{"compound": "Pb2TiSnO6", "space_group": "Fm-3m", "method": "mBJ", "hole mass (harmonic mean over directions) [m_e]": 0.661}
{"compound": "Sr2Ca6Ru", "space_group": "Fm-3m", "method": "r2SCAN", "bulk modulus [GPa]": 16}
{"compound": "CaMgPd4Sn2", "space_group": "R-3m", "method": "r2SCAN", "interband ε2 (0.5 eV)": 26, "interband ε2 (0.75 eV)": 12, "interband ε2 (1 eV)": 9.5, "interband ε2 (1.25 eV)": 7.1, "interband ε2 (1.5 eV)": 8.5, "interband ε2 (2 eV)": 8.2}
{"compound": "CePdI6", "space_group": "P-31m", "method": "r2SCAN+rVV10", "field gradient Vzz (I) [×10²¹ V/m²]": 38.3, "field gradient's asymmetry (I)": 0.51, "quadrupole coupling size (I) [MHz]": 637, "highest NQR line (I) [MHz]": 183}
{"compound": "Nb2TiMo", "space_group": "Cmm2", "method": "MACE-MPA-0 (machine-learned potential)", "energy of formation [eV per atom]": -0.03}
{"compound": "Be3As2", "space_group": "I-42d", "method": "r2SCAN+rVV10", "net moment [μB per atom]": 0.00}
{"compound": "Pa8HfS17", "space_group": "C2/m", "method": "r2SCAN", "electrons per atom (filled shells, Pa 6d)": 2.4, "electrons per atom (filled shells, Pa 5f)": 1.8, "band centre from the Fermi level (filled shells, Pa 5f) [eV]": -1.43, "electrons per atom (filled shells, Hf 5d)": 2.7, "electrons per atom (filled shells, S 3p)": 4.4, "band centre from the Fermi level (filled shells, S 3p) [eV]": -4.11}
{"compound": "NbCo", "space_group": "Pmma", "method": "PBEsol", "volume [Å³ per atom]": 13.6}
{"compound": "C12H8O14Sr2", "space_group": "P-1", "method": "r2SCAN+rVV10", "volume [Å³ per atom]": 10.7, "observed": "volume 11.08 Å³/atom (295 K, diffraction)"}
{"compound": "Sr2NiO3F", "space_group": "I4mm", "method": "HSE06", "computed band gap [eV]": 0.00}
{"compound": "Mg3CoRh2Sn3", "space_group": "P-62m", "method": "r2SCAN", "plasma frequency [eV]": 3.95, "rms Fermi velocity [×10⁵ m/s]": 4.86, "resistivity times mean free path [×10⁻¹⁶ Ω m²]": 17.6, "lowest plasma frequency [eV]": 3.88, "highest plasma frequency [eV]": 4.07, "resistivity times mean free path along best axis [×10⁻¹⁶ Ω m²]": 15.8}
{"compound": "Sr3La3ScSe8", "space_group": "R-3m", "system": "neutral Se vacancy (5-fold site), 30-atom cell", "method": "r2SCAN", "mean outward shift of the defect site's first shell of neighbours [Å]": 0.000, "largest shift of a host atom [Å]": 0.058}
{"compound": "CoIr3", "space_group": "Pm-3m", "method": "r2SCAN", "interband ε2 (3 eV)": 15, "interband ε2 (5 eV)": 7.7}
{"compound": "ZnCoS2", "space_group": "P-4m2", "system": "fixed ZnCoSe2 cell", "method": "TASK", "net moment [μB per atom]": 0.00}
{"compound": "Ba3In2Sb4", "space_group": "C2/m", "method": "r2SCAN+rVV10", "energy of formation [eV per atom]": -0.91}
{"compound": "YZr2Pb", "space_group": "Cmcm", "method": "r2SCAN", "mean Bader basin volume (Y) [Å³]": 18.4, "mean Bader basin volume (Zr) [Å³]": 22.4, "mean Bader basin volume (Pb) [Å³]": 41.5}
{"compound": "Pb2O3", "space_group": "P21/c", "system": "electrons in the conduction band", "method": "HSE06+SOC", "Seebeck coefficient at 900 K (doping 1e+18 per cm³) [μV/K]": -707, "Seebeck coefficient at 900 K (doping 1e+19 per cm³) [μV/K]": -508, "Seebeck coefficient at 900 K (doping 1e+20 per cm³) [μV/K]": -310, "Seebeck coefficient at 900 K (doping 1e+21 per cm³) [μV/K]": -115}
{"compound": "HfVMo2N2", "space_group": "Amm2", "method": "RPA@r2SCAN", "energy of formation [eV per atom]": -0.63}
{"compound": "Cs3NaPu2Br9", "space_group": "P-3m1", "method": "r2SCAN+U", "site moments (Pu) [μB]": 5.17}
{"compound": "YZn4", "space_group": "Cmcm", "method": "r2SCAN", "states at the Fermi level per eV per atom of its element (Y 4d)": 1.04, "states at the Fermi level per eV per atom of its element (Zn 3d)": 0.009}
{"compound": "Tl2ZnPu3O12", "space_group": "C2/m", "method": "r2SCAN", "energy of formation [eV per atom]": -2.07}
{"compound": "BeCN2", "space_group": "I-4m2", "system": "Fe replacing Be", "method": "r2SCAN with HSE06 band edges", "remark": "further charges may be stable", "zero phonon line (hole capture at charge -1) [eV]": 3.44, "relaxation energy (hole capture at charge -1) [eV]": 0.33, "emission peak if radiative (hole capture at charge -1) [eV]": 3.11, "emission width at 300 K (hole capture at charge -1) [eV]": 0.31}
{"compound": "Ca2SiS4", "space_group": "Pnma", "system": "electrons", "method": "HSE06+SOC", "highest power factor over relaxation time (300 K) [×10¹⁰ W/(m K² s)]": 8.7, "highest power factor over relaxation time (600 K) [×10¹⁰ W/(m K² s)]": 17, "highest power factor over relaxation time (900 K) [×10¹⁰ W/(m K² s)]": 26}
{"compound": "In4Se3", "space_group": "Pnnm", "method": "HSE06+SOC", "undoped conductivity over relaxation time (c, 300 K) [×10¹⁸ per Ω m s]": 9e-06, "undoped conductivity over relaxation time (c, 600 K) [×10¹⁸ per Ω m s]": 0.0073, "undoped conductivity over relaxation time (c, 900 K) [×10¹⁸ per Ω m s]": 0.094}
{"compound": "Eu2CuO4", "space_group": "I4/mmm", "method": "r2SCAN", "elastic constant (C11) [GPa]": 287, "elastic constant (C12) [GPa]": 156, "elastic constant (C13) [GPa]": 61.5, "elastic constant (C33) [GPa]": 237, "elastic constant (C44) [GPa]": 43.8, "elastic constant (C66) [GPa]": 132}
{"compound": "Pb3Si5", "space_group": "I-42m", "method": "SevenNet-0 (machine-learned potential)", "shear modulus (Hill average) [GPa]": 7.64, "Young's modulus (Hill average) [GPa]": 21.68, "elastic constant C11 [GPa]": 54.53, "elastic constant C12 [GPa]": 38.60, "elastic constant C13 [GPa]": 39.92, "elastic constant C33 [GPa]": 54.59}
{"compound": "Ga2SbP", "space_group": "P-4m2", "method": "r2SCAN+rVV10", "net moment [μB per atom]": 0.00}
{"compound": "Nb2OsPtSn2", "space_group": "I-42d", "method": "r2SCAN", "mean Bader basin volume (Nb) [Å³]": 15.4, "mean Bader basin volume (Os) [Å³]": 24.3, "mean Bader basin volume (Pt) [Å³]": 24.9, "mean Bader basin volume (Sn) [Å³]": 20.4}
{"compound": "ZnSiAsP", "space_group": "I212121", "system": "self-localized electron", "method": "r2SCAN", "remark": "no self-trapped carrier was found", "trapping energy [eV]": 0.00}
{"compound": "Hg3AsS4Br", "space_group": "P63mc", "system": "Au replacing Hg, substituted fraction x = 1/12", "method": "PBEsol", "remark": "doubtful", "substitution energy [eV]": 1.30}
{"compound": "Zn3Sb2", "space_group": "C2/m", "method": "r2SCAN+SOC", "remark": "The undoped crystal's own electrons and holes change the coefficient by 10 μV/K or more up to 10²⁰ per cm³ at 300 K, up to 10²⁰ at 600 K and up to 10²⁰ at 900 K, and the second set's often at heavier doping and lower temperature too. Those values, of which some even have their sign reversed, hang on the overlap, and on giving electrons and holes the same relaxation time. r2SCAN can close a real gap. HSE06 gives these bands no gap", "undoped Seebeck coefficient with scattering by density of states (300 K) [μV/K]": -64, "undoped Seebeck coefficient with scattering by density of states (600 K) [μV/K]": -82, "undoped Seebeck coefficient with scattering by density of states (900 K) [μV/K]": -76}
{"compound": "Y2FeIr4Ge3", "space_group": "P-4m2", "method": "r2SCAN", "bulk modulus [GPa]": 175}